Sc₄P₃Bi (Pm3̄m, no. 221) (on the lattice of Y4P3Bi) was studied in DFT-r2SCAN, where its bulk modulus equals 40 GPa.

Within r2SCAN+rVV10, In3As5O12 (I-43m) is found to have a bulk modulus of 90 GPa.

Within DFT-r2SCAN, TiGe₂ (P6₂22, no. 180) is found to have a bulk modulus of 125 GPa.

SnPt₇Ge₂ (I4/mmm, no. 139) was studied in DFT-r2SCAN, where its bulk modulus equals 209 GPa.

Within DFT-r2SCAN, BiNi₂Sc₂Sb (Pm, no. 6) is found to have a bulk modulus of 106 GPa.

Within DFT-r2SCAN, Ga₃ZnAg₄La₂ (P4̄m2, no. 115) is found to have a bulk modulus of 82 GPa.

NiMn₂W (P4/mmm, no. 123) was studied in MACE-MPA-0 (machine-learned potential), where its bulk modulus equals 196 GPa.

cubic Mg₂Ge was studied in DFT-PBEsol, where its bulk modulus equals 53 GPa. Experiment gives Mg2Ge (Fm-3m) a bulk modulus of 54.6 GPa (single crystal, from measured single-crystal elastic constants).

Within DFT-PBEsol, Mg2FeH6 (Fm-3m) is found to have a bulk modulus of 85 GPa. When it is measured, the bulk modulus is 75.4 GPa (powder, high-pressure synchrotron X-ray diffraction).

TaTiLi₃Si₂O₁₀ (Cmme, no. 67) was studied in DFT-PBEsol, where its bulk modulus equals 109 GPa.

Within SevenNet-0+D3(BJ) (machine-learned potential), Mg2Cd2Se2TeS (P1) is found to have a bulk modulus of 47 GPa.

Within DFT (LDA), Al₃ZnZr₂ (P6₃/mmc, no. 194) is found to have a bulk modulus of 126 GPa.

Within DFT-r2SCAN, hcp Ni is found to have a bulk modulus of 214 GPa. Measurements on Ni (Fm-3m) find a bulk modulus of 177.3 GPa (293 K, unmagnetised, soft).

Within DFT-PBEsol, Na2RhSbSe4 (P21/m) (2 + 2 superlattice) is found to have a bulk modulus of 43 GPa.

Within DFT (LDA), NaCl-type SrSe is found to have a bulk modulus of 50 GPa. Experiment gives SrSe (Fm-3m) a bulk modulus of 43 GPa (rock-salt).

Within DFT-r2SCAN, Cu₃Sr₂O₂Se₂ (I4/mmm, no. 139) is found to have a bulk modulus of 78 GPa.